Computed values

trigonal InB5P3Sb3 in P3m1 by DFT (PBEsol) (remark: without LO-TO splitting) => highest zone-center phonon frequency 780 cm-1
cubic MgMoFe4 in F-43m by DFT (r2SCAN) => absorption of a small sphere in water (400 to 700 nm) 11 μm²/μm³, absorption of a small sphere in water (700 to 1350 nm) 4.1 μm²/μm³
B2 HfCo by AM05 => volume 15.0 Å³/atom; vs experiment: volume 15.84 Å³/atom (diffraction)
tetragonal La2GeWO8 in I-4 by DFT (r2SCAN) => refractive indices for light polarised (across c) 2.047, refractive indices for light polarised (along c) 2.013
monoclinic SrLaMnRuO6 in Pc by r2SCAN+U => electron density of states mass 1.6 m_e, effective density of conduction states at 300 K 5.2e+19 per cm³, distance to the next conduction band of its spin 0.00 eV, distance to the conduction bottom of the other spin 1.99 eV, hole mass 0.90 m_e, hole density of states mass 1.5 m_e
tetragonal Ca3SnTe4 in P4/mmm by r2SCAN+rVV10 => energy above hull 12 meV/atom, cohesive energy 4.02 eV/atom, density 4.85 g/cm³, formation energy with spin-orbit coupling -1.493 eV/atom
orthorhombic NiRu2Ga3 in Cmmm by DFT (r2SCAN) => formation energy -0.41 eV/atom
tetragonal La2MgIn in P4/mmm by DFT (r2SCAN) => interband ε2 (3 eV) 9.9, interband ε2 (5 eV) 5.1
orthorhombic Si(NH3)2F4·2NH3 in Cmce by hybrid DFT (HSE06) => computed band gap 6.88 eV
monoclinic La2ScAlO6 in P21/c, Mg_Al defect, defect formation energy minimized over growth conditions by r2SCAN with HSE06 band edges => formation energy with Fermi level at valence band top (charge +1) 1.37 eV, formation energy with Fermi level at valence band top (charge 0) 1.78 eV, formation energy with Fermi level at valence band top (charge -1) 2.27 eV
orthorhombic Y3Al2Si2 in Immm by DFT (r2SCAN) => shear modulus 60.9 GPa, Young's modulus 147 GPa, Poisson ratio 0.20, density 4.04 g/cm³, hydrostatic bulk modulus 81.2 GPa, universal anisotropy index 0.35
tetragonal MnGaGe in P4/nmm, neutral v_Mn defect, manganese-rich environment by DFT (r2SCAN) => unrelaxed formation energy 1.00 eV, change of net moment 2.6 μB
a-C:H (5 at.% H, 3.084 g/cm3) by r2SCAN+rVV10 (remark: a learned potential made the glass; the glass is under strong stress) => harmonic heat capacity (500 K) 1.23 J/(g K), harmonic heat capacity (600 K) 1.42 J/(g K)
monoclinic BaSn2O3 in C2/m by r2SCAN+rVV10 => electrons per atom (filled shells, O 2p) 5.1, band centre from the valence band top (filled shells, O 2p) -4.44 eV
LaRuSi3 in I4mm by DFT (r2SCAN) => states at the Fermi level per eV per atom of its element (La 5d) 0.27, states at the Fermi level per eV per atom of its element (La 4f) 0.096, states at the Fermi level per eV per atom of its element (Ru 4d) 0.54, states at the Fermi level per eV per atom of its element (Si 3p) 0.21
orthorhombic Ag2ZnSnTe2S2 in Fmm2 by r2SCAN+rVV10 => volume 26.8 Å³/atom
trigonal Hf3S3Se2Te in P3m1, As_Te defect, substitution level 1/4 by r2SCAN+D3(BJ)-ATM => density of states within about 0.4 eV of the Fermi level 0.100 states/eV per atom
tetragonal Zr4PtSi in P4/mcc by DFT (r2SCAN) (remark: metallic, and in good metals electrons carry most of the heat) => bulk over shear modulus 2.83, longitudinal sound speed 4.97 km/s, transverse sound speed 2.44 km/s, mean sound speed 2.74 km/s, Debye temperature 301 K, minimum lattice thermal conductivity 0.75 W/(m K)
C17H14O4 in P-1 by r2SCAN+rVV10 shifted to the HSE06 gap => refractive index at 589 nm (at 23° from c) 1.60, refractive index at 589 nm (at 21° from a) 2.01, refractive index at 589 nm (at 40° from b) 2.72
monoclinic ordered Cs0.25Rb0.75Te in Pm by DFT (PBEsol) => hole mass (harmonic mean over directions) 0.565 m_e, shear modulus (Hill average) 8.90 GPa, Young's modulus (Hill average) 22.18 GPa, highest zone-centre vibration of the computed cell 159.3 cm⁻¹, energy of mixing from CsTe and RbTe in the Pbam structure 4.204 meV/atom, Poisson's ratio (Hill average) 0.246
Hf2Ga in I4/mcm, dilute Sc solute by DFT (r2SCAN) (remark: it replaces Hf) => heat of solution at saturation 0.48 eV, change of volume 2.1 Å³ per solute atom
CsCu2PtCl8 in R-3 by r2SCAN+U+rVV10 => nearest neighbours (Cu–Cl) 2.19 Å, nearest neighbours (Pt–Cl) 2.34 Å, nearest neighbours (Cs–Cl) 3.59 Å
tetragonal Ga2AlN3 in I-4m2, P = 10 GPa by DFT (r2SCAN) => lattice constant a 3.110 Å, lattice constant c 13.15 Å, density 5.446 g/cm³, mean distance to the nearest neighbour 1.892 Å, shortest distance from Al to its first shell of neighbours 1.866 Å, longest distance from Al to its first shell of neighbours 1.866 Å
FeCoAlSi in F-43m by DFT (r2SCAN) => absorption of a small sphere in water (400 to 700 nm) 15 μm²/μm³, absorption of a small sphere in water (700 to 1350 nm) 5.9 μm²/μm³